DFT results

Q: What does HSE12 give for rhombohedral CaCdCl6In2 (R3, No. 146)?
A: The computed band gap is 4.6 eV.

Q: What does WC give for tetragonal GaNb8 (I4/mmm, No. 139)?
A: The computed band gap is 0.0 eV.

Q: What does r2SCAN meta-GGA give for Sc3GeC (Pm-3m)?
A: The computed band gap is 0.0 eV.

Task: estimate the HSE06 hybrid DFT result for Rb2MgZn2S4 (C2/m).
Answer: computed band gap 3.8 eV

Q: What does HSE06 hybrid DFT give for monoclinic K2N2Se (C2/c, No. 15)?
A: The computed band gap is 2.8 eV.

Q: What does PBEsol+D3(BJ) give for tetragonal SiS2 (I-42d)?
A: The computed band gap is 3.1 eV.

Task: estimate the HSE06 hybrid DFT result for monoclinic Ag4AlGaY6 (C2/m, No. 12) ((010) in-plane biaxial strain of +1.6%).
Answer: computed band gap 0.0 eV

Task: estimate the r2SCAN meta-GGA result for monoclinic Mn2NiPd3 (C2/m, No. 12).
Answer: computed band gap 0.0 eV

Task: estimate the GW (G0W0@r2SCAN) result for low-temperature monoclinic BaBiO3 (P21/c, No. 14).
Answer: computed band gap 0.8 eV

Task: estimate the LC-ωPBE+SOC result for monoclinic CdPb2S2Se (Cm, No. 8) ((001) in-plane biaxial strain of +2%).
Answer: computed band gap 4.8 eV

Task: estimate the HSE06 hybrid DFT result for monoclinic I4KP (C2, No. 5).
Answer: computed band gap 2.5 eV

Task: estimate the revTPSS result for orthorhombic C2CoSc (Amm2, No. 38).
Answer: computed band gap 0.0 eV

Task: estimate the HSE06 hybrid DFT result for tetragonal AsHgLiO4 (I-4, No. 82).
Answer: computed band gap 3.4 eV

Task: estimate the HSE06 hybrid DFT result for Li2CaSnBr6 (R3).
Answer: computed band gap 4.0 eV

Q: What does HSE06 hybrid DFT give for orthorhombic Hf3Pb (Cmcm, No. 63) (fixed Hf3Sn cell)?
A: The computed band gap is 0.0 eV.

Q: What does HSE06 hybrid DFT give for trirutile MgO6Sb2?
A: The computed band gap is 3.3 eV.
When it is measured, the band gap is 4.05 eV (powder, UV-vis diffuse reflectance).